First-principles data

Q: What does PET-MAD-S 1.6 (machine-learned potential) give for RbSrH2F (space group P4/mmm) (remark: without LO-TO splitting)?
A: The maximum zone-center phonon frequency (no LO-TO splitting) is 1131 1/cm.

Q: What does PET-MAD-S 1.6 (machine-learned potential) give for MoRu7 intermetallic (space group Fmm2, orthorhombic) (remark: without LO-TO splitting)?
A: The maximum zone-center phonon frequency (no LO-TO splitting) is 238 1/cm.

Task: estimate the r2SCAN result for La3YS6 (lanthanum yttrium sulfide) (space group P3m1, trigonal) ((11-20) biaxial strain, ε = -1.5%) (remark: without LO-TO splitting).
Answer: maximum zone-center phonon frequency (no LO-TO splitting) 297 1/cm

Q: What does PBEsol give for BaCdGaGe2 (barium cadmium gallium germanide) (space group I-4m2, tetragonal) (remark: without LO-TO splitting)?
A: The maximum zone-center phonon frequency (no LO-TO splitting) is 194 1/cm.

Q: What does PBEsol give for Sc2InN3 (space group Immm) (+0.8% biaxial strain in the (010) plane) (remark: without LO-TO splitting)?
A: The maximum zone-center phonon frequency (no LO-TO splitting) is 530 1/cm.

Task: estimate the PBEsol result for BaAg2SiS3Se (space group P1, triclinic) (remark: without LO-TO splitting).
Answer: maximum zone-center phonon frequency (no LO-TO splitting) 504 1/cm

Task: estimate the HSEsol result for Ti2MoGe2 (space group P4/mbm) (remark: without LO-TO splitting).
Answer: maximum zone-center phonon frequency (no LO-TO splitting) 355 1/cm

Q: What does PBEsol give for LuNiP2 (lutetium nickel phosphide) (space group P4/nmm, tetragonal) (remark: without LO-TO splitting)?
A: The maximum zone-center phonon frequency (no LO-TO splitting) is 352 1/cm.

Q: What does PET-OMAD-S (machine-learned potential) give for Ca2PdH4 (space group I4/mmm) (remark: without LO-TO splitting)?
A: The maximum zone-center phonon frequency (no LO-TO splitting) is 1772 1/cm.

Task: estimate the r2SCAN result for Mg5ZnO6 (magnesium zinc oxide) (space group C2/m, monoclinic) (remark: without LO-TO splitting).
Answer: maximum zone-center phonon frequency (no LO-TO splitting) 575 1/cm

Task: estimate the EAM (force field) result for MgAg2Cu (space group I-4m2) (remark: without LO-TO splitting).
Answer: maximum zone-center phonon frequency (no LO-TO splitting) 296 1/cm

Q: What does r2SCAN give for Ba2PbF6 (barium lead fluoride) (space group Immm, orthorhombic) (remark: without LO-TO splitting)?
A: The maximum zone-center phonon frequency (no LO-TO splitting) is 311 1/cm.

Task: estimate the r2SCAN result for MgSi2O5 (space group Cmme, orthorhombic) (remark: without LO-TO splitting).
Answer: maximum zone-center phonon frequency (no LO-TO splitting) 1147 1/cm

Task: estimate the WC result for cubic perovskite BaMoO3 (remark: without LO-TO splitting).
Answer: maximum zone-center phonon frequency (no LO-TO splitting) 540 1/cm

Task: estimate the r2SCAN result for AgAlF5 (silver aluminum fluoride) (space group Immm, orthorhombic) (remark: has imaginary modes; without LO-TO splitting).
Answer: maximum zone-center phonon frequency (no LO-TO splitting) 611 1/cm

Q: What does PBEsol give for Cu2HgZrSe2Te2 (space group Fmm2, orthorhombic) ((100) biaxial strain, ε = -1%) (remark: without LO-TO splitting)?
A: The maximum zone-center phonon frequency (no LO-TO splitting) is 263 1/cm.

Q: What does r2SCAN give for In5NP2As2 (space group R3m) (-2.4% biaxial strain in the (0001) plane, other dimensions held) (remark: without LO-TO splitting)?
A: The maximum zone-center phonon frequency (no LO-TO splitting) is 524 1/cm.

Task: estimate the r2SCAN result for kyawthuite (BiSbO4) (remark: without LO-TO splitting).
Answer: maximum zone-center phonon frequency (no LO-TO splitting) 774 1/cm
Measurements on BiSbO4 (C2/c) find a highest zone-centre phonon of 783 cm⁻¹ (powder, Raman).

Q: What does r2SCAN give for Cs3PO4 (space group Pnma, orthorhombic) (remark: without LO-TO splitting)?
A: The maximum zone-center phonon frequency (no LO-TO splitting) is 1013 1/cm.

Q: What does PBEsol give for ZnGa2SiAs4 (space group I-42m, tetragonal) ((100) biaxial strain, ε = -1%) (remark: without LO-TO splitting)?
A: The maximum zone-center phonon frequency (no LO-TO splitting) is 385 1/cm.

Q: What does r2SCAN+D4 give for BeHgZnS3 (beryllium mercury zinc sulfide) (space group Imm2, orthorhombic) ((100) biaxial strain, ε = -1.5%) (remark: without LO-TO splitting)?
A: The maximum zone-center phonon frequency (no LO-TO splitting) is 552 1/cm.

Task: estimate the SevenNet-0 (machine-learned potential) result for BaIrGe (barium iridium germanide) (space group P4/nmm, tetragonal) (remark: without LO-TO splitting).
Answer: maximum zone-center phonon frequency (no LO-TO splitting) 228 1/cm

Task: estimate the SevenNet-0 (machine-learned potential) result for yttrium iron garnet (Y3Fe5O12) (remark: without LO-TO splitting).
Answer: maximum zone-center phonon frequency (no LO-TO splitting) 712 1/cm
Measurements on Y3Fe5O12 (Ia-3d) find a highest zone-centre phonon of 739 cm⁻¹ (single crystal, polarised Raman scattering).

Task: estimate the r2SCAN+U result for MnSb2O6Se (space group C2/c, monoclinic) (remark: has imaginary modes; without LO-TO splitting).
Answer: maximum zone-center phonon frequency (no LO-TO splitting) 786 1/cm